When monoclinic C15H12N2O3 in P2_1 is calculated with r2SCAN+SOC, the magnitude of the valence-band spin splitting is 0.00 meV and the magnitude of the conduction-band spin splitting is 0.00 meV.

When electrons in Ag2CdSiO4 in I-4 is calculated with HSE06+SOC, the Seebeck coefficient at 300 K and a carrier concentration of 1e+18 cm⁻³ is -359 μV K⁻¹, the Seebeck coefficient at 300 K and a carrier concentration of 1e+19 cm⁻³ is -173 μV K⁻¹ and the Seebeck coefficient at 300 K and a carrier concentration of 1e+20 cm⁻³ is -50 μV K⁻¹.

When SrIrAlSi2 in I-4m2 is calculated with r²SCAN, the imaginary dielectric function ε_2 (interband only) at 3 eV is 13 and the imaginary dielectric function ε_2 (interband only) at 5 eV is 8.4.

When orthorhombic Ca5Sb2Te2 in Cmce (at 300 kelvin) is calculated with r2SCAN+rVV10, the phonon thermal conductivity (κ_ph) is 1.1 W/(m K), the isotopically pure κ_ph is 1.1 W/(m K), the lattice thermal conductivity at a grain size of 100 nm is 0.86 W/(m K), the lattice thermal diffusivity is 0.84 mm²/s, the C_V/V is 1.29 MJ/(m³ K) and the heat-capacity-weighted anharmonic linewidth (% of frequency) is 2.9.

When monoclinic Ti2V4C3P3 in C2/c is calculated with r²SCAN, the reflectivity (450 nm) is 45 %, the reflectivity (550 nm) is 49 %, the reflectivity (633 nm) is 52 % and the reflectivity (650 nm) is 52 %.

When Rb2ZrH6 in Ama2 is calculated with r²SCAN, the calculated direct gap E_g^dir is 3.42 eV.

We ran r2SCAN+rVV10 on Rb6Au3ICl2 in C2/m and found that its energy above the hull (EAH) is 73 meV atom⁻¹, its cohesive energy E_c is 2.81 eV/atom, its density is 4.51 g/cm3 and its ΔH_f (incl. SOC) is -1.066 eV/atom.

We ran r2SCAN+U shifted to the HSE06 gap on rhombohedral NaNi2AtO6 in R3 and found that its calculated E_onset − E_g is 0.28 eV, its photon energy at which the direct absorption coefficient reaches 10 μm⁻¹ is 2.25 eV, its α_dir(589 nm) is 3.3 per μm and its theoretical maximum power conversion efficiency of a 0.5 μm thick solar cell from direct absorption is 22.0 %.

When orthorhombic Rb2LiSrBr5 in Cmc2_1 is calculated with r2SCAN+rVV10, the mean Bader atomic volume of rubidium is 28.3 Å3, the mean Bader atomic volume of lithium is 4.0 Å3, the mean Bader atomic volume of strontium is 19.5 Å3 and the mean Bader atomic volume of bromine is 44.2 Å3.

When the Mo–P complex (MoW–PSe) in 2H-WSe2 is calculated with HSE06, the E(1−/0) - E_VBM is 0.14 eV and the E_CBM - E(1−/0) is 1.31 eV.

When CrAu14In in Amm2 is calculated with r²SCAN, the V/N is 17.7 Å^3/atom.

When Pd6PtIn in C2/m is calculated with r²SCAN, the free-carrier plasma energy without interband screening is 4.12 eV, the LSPR quality factor −ε′/ε″ (λ = 633 nm) is 0.72, the solar energy absorption of an opaque layer is 29 %, the VLT (10 nm film) is 25 % and the ⟨ε_2^inter⟩ (800–2500 nm) is 55.

We ran r2SCAN+rVV10 on monoclinic ZnSnSbAs in Cc and found that its rigidity modulus is 30.9 GPa, its modulus of elasticity is 78.5 GPa, its Poisson ratio (ν) is 0.27, its density is 5.67 g/cm3, its hydrostatic bulk modulus is 56.8 GPa and its universal anisotropy index (5G_V/G_R + K_V/K_R − 6) is 0.58.

When triclinic C19H15NO2 in P-1 is calculated with r2SCAN+rVV10, the V/N is 9.3 Å^3/atom.

We ran r²SCAN on tetragonal CaMnIrSi2 in I-4m2 and found that its density of states at the Fermi energy including spin-orbit interaction is 0.28 per eV per atom and its cohesive energy including spin-orbit coupling is 4.96 eV/atom.

When hole transport in rhombohedral Cu3NbSe3S in R3m is calculated with HSE06+SOC, the Seebeck coefficient at 300 K and a carrier concentration of 1e+18 cm⁻³ is 449 μV K⁻¹, the Seebeck coefficient at 300 K and a carrier concentration of 1e+19 cm⁻³ is 258 μV K⁻¹, the Seebeck coefficient at 300 K and a carrier concentration of 1e+20 cm⁻³ is 130 μV K⁻¹ and the Seebeck coefficient at 300 K and a carrier concentration of 1e+21 cm⁻³ is 64 μV K⁻¹.

When orthorhombic VMo in Cmmm is calculated with r²SCAN (remark: metallic, and in good metals electrons carry most of the heat), the κ_el at 300 K from the Wiedemann–Franz relation is 92 W/(m K), the Pugh ratio (K/G) is 3.13, the longitudinal sound velocity v_L is 6.28 km/s, the transverse sound velocity is 2.97 km/s, the average elastic wave velocity v_m is 3.34 km/s, the Debye temp. is 409 K and the minimum phonon thermal conductivity is 1.1 W/(m K).

We ran HSE06+SOC on hole transport in rhombohedral SnSb2Te4 in R-3m and found that its Seebeck coefficient at 300 K and a carrier concentration of 1e+18 cm⁻³ is 233 μV K⁻¹, its Seebeck coefficient at 300 K and a carrier concentration of 1e+19 cm⁻³ is 184 μV K⁻¹, its Seebeck coefficient at 300 K and a carrier concentration of 1e+20 cm⁻³ is 127 μV K⁻¹ and its Seebeck coefficient at 300 K and a carrier concentration of 1e+21 cm⁻³ is 31 μV K⁻¹.

We ran HSE06, of the electrons alone, at long wavelengths on CsTl4Al5Ge5O20 in P-4 and found that its refractive index is 1.632 and its birefringence Δn is 0.034.

We ran PBEsol on triclinic CaAg2PbSSe3 in P1 (under 1.5 GPa) and found that its V/N is 23.5 Å^3/atom.

When hexagonal Mg2RhIn in P6_3/mmc is calculated with r²SCAN, the bulk modulus B_0 is 84 GPa.

We ran AFQMC on cohesion (against r2SCAN+rVV10) on orthorhombic K2Mg3SiAs4 in C222 and found that its change in cohesive energy on going from DFT to auxiliary-field QMC is -0.17 eV/atom.

We ran r2SCAN+rVV10 on Ca(NH3)2(BH4)2 in Pbcn and found that its rms vibrational amplitude of Ca in the a direction at 298 K is 0.128 Å, its r.m.s. amplitude of vibration of calcium parallel to the b axis at 298 K is 0.132 Å, its 298 K rms displacement ⟨u_c²⟩^(1/2) of calcium atoms is 0.131 Å, its rms vibrational amplitude of B in the a direction at 298 K is 0.148 Å, its r.m.s. amplitude of vibration of boron parallel to the b axis at 298 K is 0.142 Å and its 298 K rms displacement ⟨u_c²⟩^(1/2) of boron atoms is 0.154 Å.

We ran PBEsol on tetragonal Ni7GaAs2 in I4/mmm and found that its elastic constant C33 is 231.3 GPa, its elastic constant C44 is 99.98 GPa, its ν (Hill average) is 0.341, its polycrystalline longitudinal sound velocity is 5.667 km/s, its aggregate shear-wave velocity V_S is 2.787 km/s and its θ_D from elastic constants is 404.8 K.

When CoTa2Se5 in Cmcm is calculated with r2SCAN+rVV10, the μ_Co is 1.31 μB and the μ_Ta is -0.14 μB.

When rhombohedral CaSc3(BO3)4 in R32 is calculated with HSE06, the calculated electronic band gap is 0.00 eV.

We ran SevenNet-0 (machine-learned potential) on trigonal Lu5YO9 in P31m and found that its V/N is 12.9 Å^3/atom.

When monoclinic MoTe2 (at 300 kelvin) is calculated with r2SCAN+rVV10 (remark: metallic, and in good metals electrons carry most of the heat; the lattice part leaves out scattering by electrons, so may be too high), the phononic part of the thermal conductivity for heat flow along the crystallographic a axis is 13 W/(m K), the lattice contribution to the b-axis thermal conductivity is 9.5 W/(m K) and the κ_L along c is 0.90 W/(m K). In experiments on MoTe2 (P63/mmc), the thermal conductivity is 19 W/(m K) (single crystal, in the basal plane, 300 K, beam-offset TDTR) and the thermal conductivity is 2.5 W/(m K) (single crystal, along c, 300 K, TDTR).

When the 119Sn Mössbauer resonance in monoclinic PdSnTe3 in P2_1/m is calculated with r2SCAN+rVV10, the Sn isomer shift δ (vs. CaSnO3 or SnO2) is 3.04 mm/s, the Sn quadrupole splitting is -0.31 mm/s, the EFG V_zz (Sn) is 3.56 ×10²¹ V/m² and the quadrupole asymmetry parameter for tin is 0.60.

When monoclinic Ti2Pd4Au3 in C2/m is calculated with r²SCAN, the V/N is 15.7 Å^3/atom.

When Cr3Ni5 in Cmmm is calculated with r²SCAN, the N_3d(E_F) of Cr in states/(eV·Cr atom) is 0.96 and the N_3d(E_F) of Ni in states/(eV·Ni atom) is 0.79.

We ran r²SCAN on Sr3Pd2Au in Cmmm and found that its density of states at the Fermi energy including spin-orbit interaction is 0.36 per eV per atom.